DFT results

Crystal  Symmetry  System  Method  Remark  Computed band gap E_g [eV]  experiment
Co5MnGe3  P63/mcm  -  r2SCAN  -  0.0  -
Ga2Al2BaO7  P63/m  P = 3 GPa  RS-DDH  -  7.2  -
Zn3Cd4S5Te2  R3m  biaxial ε_∥ = +0.5%, (0001) plane  r²SCAN+rVV10  doubtful: the gap is so narrow that the bands may be crossed or inverted  0.0  -
C9Cl5N  P-1  -  r²SCAN+D3(BJ)  -  2.5  -
CaSbO3  R-3  +4.5% shear strain between [11-20] and [0001]  LDA  -  1.6  -
C7H5As  Pc  -  DD-PBE0  -  4.5  -
NiP4  C2/m  -  r2SCAN  -  0.0  -
Sn2Li2Te3  R-3m  -  r²SCAN+rVV10  -  0.8  -
Sc4Pd3Zn  P4/mmm  -  r2SCAN  -  0.0  -
Zn2Pt2GeO8  C2/m  -  HSE06  -  2.0  -
CdI2-type HfS2  -  -  rVV10  -  1.0  band gap = 2.0 eV (1T layered)
GaNi8  I4/mmm  -  AM05  -  0.0  -
Pt2Te  Cmcm  -  HSE06  -  0.0  -
NbW2  Cmcm  -  r²SCAN+SOC  -  0.0  -
zinc-blende CdTe  F-43m  on the r2SCAN+rVV10 structure  G0W0 from r²SCAN  -  1.8  band gap = 1.49 eV (zincblende, 298 K, direct)
TiSiC2  R3m  -0.5% [0001] uniaxial strain  PBEsol  -  1.2  -